Calculated properties

Within r²SCAN+rVV10, AuS (C2/m) (remark: may be too low, without LO-TO splitting) is found to have a maximum phonon frequency of 349 cm-1. FeLa4OS6 (Cm) was studied in r²SCAN, where its maximum phonon frequency equals 416 cm-1, its ωLO,max at Γ equals 412 cm-1, its ⟨ωph⟩ equals 186 cm-1, its first-moment Debye temperature equals 358 K, its largest phonon DOS gap equals 19 cm-1 and its ZPVE equals 34.7 meV/atom. Cs4Au2BiSb (Amm2) was studied in r²SCAN+rVV10, where its maximum phonon frequency equals 173 cm-1, its ωLO,max at Γ equals 173 cm-1, its ⟨ωph⟩ equals 63 cm-1, its first-moment Debye temperature equals 120 K, its largest phonon DOS gap equals 35 cm-1 and its ZPVE equals 11.7 meV/atom. CuZnW2O8 (P1) was studied in r²SCAN, where its maximum phonon frequency equals 926 cm-1, its ωLO,max at Γ equals 926 cm-1, its ⟨ωph⟩ equals 380 cm-1, its first-moment Debye temperature equals 729 K and its ZPVE equals 70.6 meV/atom. When MoO3Sr (Pm-3m) is measured, the Debye temperature is 510 K (polycrystal, 89% dense, from elastic constants, ultrasonic pulse-echo sound speeds). Within r²SCAN+U, MoO3Sr (P21/m) is found to have a maximum phonon frequency of 756 cm-1, a ⟨ωph⟩ of 314 cm-1, a first-moment Debye temperature of 602 K, a largest phonon DOS gap of 35 cm-1, a ZPVE of 58.4 meV/atom and a constant-volume specific heat capacity at 298 K of 0.434 kJ/(kg K). Al3Co (Pnma) was studied in r²SCAN, where its maximum phonon frequency equals 438 cm-1, its ⟨ωph⟩ equals 261 cm-1, its first-moment Debye temperature equals 500 K, its largest phonon DOS gap equals 0 cm-1, its ZPVE equals 48.5 meV/atom and its constant-volume specific heat capacity at 298 K equals 0.619 kJ/(kg K). CrO7P2Zn (P-1) was studied in r²SCAN+U, where its maximum phonon frequency equals 1245 cm-1, its ωLO,max at Γ equals 1245 cm-1, its ⟨ωph⟩ equals 485 cm-1, its first-moment Debye temperature equals 930 K, its largest phonon DOS gap equals 189 cm-1 and its ZPVE equals 90.2 meV/atom. BaLa2IrO6(O2) (P2/m) was studied in r²SCAN, where its maximum phonon frequency equals 906 cm-1, its ⟨ωph⟩ equals 310 cm-1, its first-moment Debye temperature equals 595 K, its largest phonon DOS gap equals 189 cm-1, its ZPVE equals 57.6 meV/atom and its constant-volume specific heat capacity at 298 K equals 0.329 kJ/(kg K). CoCrSe2 (Pmm2) was studied in r²SCAN+rVV10 (remark: may be too low, without LO-TO splitting), where its maximum phonon frequency equals 294 cm-1. Within r²SCAN, Ba2WN3 (P-1) is found to have a maximum phonon frequency of 887 cm-1, an ωLO,max at Γ of 882 cm-1, a ⟨ωph⟩ of 281 cm-1, a first-moment Debye temperature of 540 K, a largest phonon DOS gap of 133 cm-1 and a ZPVE of 52.3 meV/atom. Within r²SCAN, Ca2Nb2O7 (P-1) is found to have a maximum phonon frequency of 891 cm-1, an ωLO,max at Γ of 891 cm-1, a ⟨ωph⟩ of 354 cm-1, a first-moment Debye temperature of 680 K, a largest phonon DOS gap of 67 cm-1 and a ZPVE of 65.9 meV/atom. In experiments on AlAs (sphalerite, F-43m), the Debye temperature is 400 K. NiAs-type AlAs (P63/mmc) was studied in r²SCAN, where its maximum phonon frequency equals 410 cm-1, its ⟨ωph⟩ equals 188 cm-1, its first-moment Debye temperature equals 362 K, its largest phonon DOS gap equals 0 cm-1, its ZPVE equals 35.0 meV/atom and its constant-volume specific heat capacity at 298 K equals 0.453 kJ/(kg K). Within r²SCAN+rVV10, In2MnSSe3 (P1) is found to have a maximum phonon frequency of 319 cm-1, an ωLO,max at Γ of 319 cm-1, a ⟨ωph⟩ of 154 cm-1, a first-moment Debye temperature of 296 K, a largest phonon DOS gap of 49 cm-1 and a ZPVE of 28.6 meV/atom. Within r²SCAN, Hf2N2Zr (R-3m) is found to have a maximum phonon frequency of 524 cm-1, a ⟨ωph⟩ of 286 cm-1, a first-moment Debye temperature of 549 K, a largest phonon DOS gap of 177 cm-1, a ZPVE of 53.2 meV/atom and a constant-volume specific heat capacity at 298 K of 0.217 kJ/(kg K). CaCu2O4 (Pmna) was studied in r²SCAN, where its maximum phonon frequency equals 715 cm-1, its ωLO,max at Γ equals 715 cm-1, its ⟨ωph⟩ equals 371 cm-1, its first-moment Debye temperature equals 712 K, its largest phonon DOS gap equals 18 cm-1 and its ZPVE equals 69.0 meV/atom. Within r²SCAN+U, Ca3CoO6Zn (C2/c) is found to have a maximum phonon frequency of 651 cm-1, an ωLO,max at Γ of 650 cm-1, a ⟨ωph⟩ of 329 cm-1, a first-moment Debye temperature of 630 K, a largest phonon DOS gap of 0 cm-1 and a ZPVE of 61.1 meV/atom.